Computed values

crystal, space group, system, theory, remark, result, lab value
yttrium platinum chromium oxide YPtCrO6, "P-31c, No. 163", -, r²SCAN, -, O 2p orbital occupancy per atom 4.8; barycentre of the filled part of the O 2p band referenced to the Fermi energy -3.67 eV, -
cobalt tin sulfide CoSnS, "P21/c, No. 14", -, r²SCAN, -, rms vibrational amplitude of S in the a direction at 298 K 0.066 angstrom; root-mean-square displacement of sulfur atoms along b at 298 K 0.064 angstrom; root-mean-square displacement of sulfur along the c axis at 298 K 0.065 angstrom, -
Li2PtSb, F-43m, -, SevenNet-0 (machine-learned potential), -, volume per atom 16.2 A^3/atom, -
calcium gallium germanide Ca2Ga5Ge, "Cmcm, No. 63", -, r²SCAN, -, ρλ figure of merit along the worst transport axis 36.1 ×10⁻¹⁶ Ω m², -
gallium tantalum telluride GaTa4Te8, "F-43m, No. 216", -, r²SCAN+rVV10, -, volumetric mass density 8.73 g/cm^3, -
ordered Ni3Sn0.5Si0.5, "P4/mmm, No. 123", -, r²SCAN, -, shear modulus 94.3 GPa; Young's modulus 246 GPa; Poisson ratio 0.30; volumetric mass density 9.03 g/cm^3; bulk modulus 208 GPa; universal anisotropic index 0.43, -
iridium zinc boride Ir4ZnB3, "Pmmm, No. 47", -, r²SCAN, -, mean atoms-in-molecules (AIM) basin volume for Ir 15.7 Å^3; mean atoms-in-molecules (AIM) basin volume for Zn 10.9 Å^3; mean atoms-in-molecules (AIM) basin volume for B 6.0 Å^3, -
lithium lead manganese bromide Li2PbMnBr6, "R3, No. 146", -, HSE, -, computed band-gap energy 4.24 eV, -
Hg2Ge2AsP3, "C2, No. 5", "temperature: 300, mass of: Hg, mass: 24.3", "Boltzmann equation in r²SCAN, with Hg's mass set to 24.3", without scattering by electrons, "average lattice thermal conductivity at room temperature (BTE, r2SCAN) with the atomic mass of one element changed 6.71 W/m·K; lattice thermal conductivity along the most conductive direction at room temperature (BTE, r2SCAN, atomic mass of one element changed) 7.01 W/m·K; lowest directional κL at room temperature (r2SCAN, phonon BTE, mass of one element altered) 6.41 W/m·K; κL,max/κL,min at room temperature (r²SCAN, BTE, mass of one element modified) 1.09; orientationally averaged lattice thermal conductivity κl at room temperature with monoisotopic elements and mass substitution on one species (Peierls–Boltzmann equation, r2SCAN) 6.76 W/m·K; a-axis lattice thermal conductivity κ_lat at room temperature with mass substitution on one element (r2SCAN, phonon BTE) 6.74 W/m·K", -
CuGaTeS, "Cc, No. 9", nitrogen replacing tellurium (NTe), r²SCAN with HSE06 band edges, -, (0/-1) level relative to the valence band maximum 0.04 eV; (0/-1) level's depth below the conduction band minimum 1.59 eV, -
2H-SiC, P63mc, -, AM05, -, volume per atom 10.3 A^3/atom, volume = 10.34 Å³/atom (diffraction)
Sc2ZrZn5 intermetallic, "Amm2, No. 38", -, r²SCAN, -, hyperbolic bandwidth 0.00 eV; interband ε2 averaged over 800–2500 nm 36, -
non-crystalline La2O3, -, "boron replacing lanthanum (BLa), averaged over sites", HSE, this method failed its lab check; a learned potential made the glass; the carrier often lies away from the defect, (+1/0) level relative to the valence band maximum 0.72 eV; (+1/0) level's depth below the conduction band minimum 4.04 eV; (0/-1) level relative to the valence band maximum 4.03 eV; (0/-1) level's depth below the conduction band minimum 0.72 eV, -
AgBiGe2S6, "C2/c, No. 15", -, r²SCAN, -, effective mass of electrons 0.53 mₑ, -
digallium pentatelluride (Ga2Te5), "I4/m, No. 87", -, r²SCAN+rVV10, -, shear modulus 20.8 GPa; Young's modulus 48.3 GPa; Poisson ratio 0.16; volumetric mass density 5.86 g/cm^3; bulk modulus 22.9 GPa; universal anisotropic index 0.39, "density = 5.85 g/cm³ (tetragonal, single crystal, directly measured density)"
CePt3Al2 intermetallic, "P6/mmm, No. 191", -, r²SCAN, -, energy above hull (E_hull) 17 meV per atom; E_coh per atom 5.86 eV atom⁻¹; volumetric mass density 12.01 g/cm^3; formation energy per atom including spin-orbit coupling -1.132 eV atom⁻¹, -
orthorhombic lithium gallium diselenide, -, absolute temperature 600 K, r²SCAN, -, phonon thermal conductivity along the a axis 3.3 W/m·K; lattice thermal conductivity along [010] 3.1 W/m·K; lattice thermal conductivity along the c axis 3.7 W/m·K, -
Ag3Zn, C2/m, -, r²SCAN, -, interband contribution to ε2 at 0.5 eV 67; interband contribution to ε2 at 0.75 eV 35; interband contribution to ε2 at 1 eV 17; interband contribution to ε2 at 1.25 eV 8.1; interband contribution to ε2 at 1.5 eV 4.7; interband contribution to ε2 at 2 eV 2.5, -
barium yttrium fluoride Ba3Y2F12, "P4/mbm, No. 127", -, r²SCAN, -, effective mass of conduction electrons within the a–b plane 1.0 mₑ; electron effective mass along c 1.7 mₑ, -
sodium strontium chromium fluoride NaSr2CrF8, "P21/c, No. 14", -, r²SCAN+U, -, volume per atom 13.8 A^3/atom, volume = 13.91 Å³/atom (diffraction)
Na2MgB4N4H20, "I41/a, No. 88", -, HSE, -, computed band-gap energy 6.52 eV, -
Ta3Nb4 intermetallic, "I4/mmm, No. 139", under biaxial strain of +1.5% in the (110) plane, PET-OMat-S (machine-learned potential), -, lowest zone-center optical phonon frequency (negative if imaginary) 28.59 cm^-1, -
yttrium scandium aluminum nitride Y2ScAlN, "P4/mmm, No. 123", -, r²SCAN, -, Drude plasma energy ħΩ_p 3.13 eV; Fermi velocity vF (rms) 3.93 ×10⁵ m/s; ρλ 20.2 ×10⁻¹⁶ Ω m²; lowest free-carrier plasma energy 3.12 eV; max. plasma freq. 3.14 eV; resistivity × MFP along the best axis 20.0 ×10⁻¹⁶ Ω m², -
Sc2O2S, P63/mmc, "Mg on Sc's site, in the growth that favours it most", r²SCAN with HSE06 band edges, -, "E_f(q = 0, EF = E_VBM) 1.64 eV; E_f(q = -1, EF = E_VBM) 1.70 eV", -